The first ionization potential of sulfur is 1000 kJ/mol.

The first ionization potential of the germanium atom is 762 kJ/mol.

Cobalt has a first ionization potential of 760 kJ/mol.

Iridium's first ionization potential is 865 kJ/mol.

The measured first ionization potential of gold is 890 kJ/mol.

The first ionization potential of actinium is 519 kJ/mol.